DFT results

r²SCAN+rVV10 predicts that UBr4F [I4/m] has a magnetization M of 0.00 μ_B/atom.

DFT (r2SCAN) predicts that MnNi2Al5 [I4/mmm] has a magnetization M of 0.34 μ_B/atom.

MS1 predicts that VF2Cl2 [P2/c] (under 4.5 GPa) has a magnetization M of 0.20 μ_B/atom.

DFT (LDA) gives Fe3Se4 (triiron tetraselenide) [Fd-3m] (remark: not the ground state) a magnetization M of 0.12 μ_B/atom. Experiment gives Fe3Se4 (C2/m) a saturation moment per atom of 0.1671 μB (powder, experimental value quoted from Tewari 2020).

r²SCAN+U predicts that MnZrO3 [R-3] has a magnetization M of 0.00 μ_B/atom.

r²SCAN+U predicts that Ni5Ca4Te3O18 [C2/c] has a magnetization M of 0.00 μ_B/atom.

DFT (r2SCAN) gives the Ni2CoV3Si3 (11-20) surface [P3m1] (t_film = 3.7 Å) (remark: doubtful) a magnetization M of 0.24 μ_B/atom.

DFT (r2SCAN) gives MoV2Nb8 [C2/m] a magnetization M of 0.00 μ_B/atom.

r²SCAN+rVV10 gives TiIn2Ag2Te4 [P42/mcm] a magnetization M of 0.00 μ_B/atom.

DFT (r2SCAN) gives ZnAgSrF6 [C2/c] a magnetization M of 0.00 μ_B/atom.

r²SCAN+rVV10 gives MgIn2P4S12 [P2] a magnetization M of 0.00 μ_B/atom.

DFT (r2SCAN) predicts that GaMnY [P4/nmm] has a magnetization M of 0.00 μ_B/atom.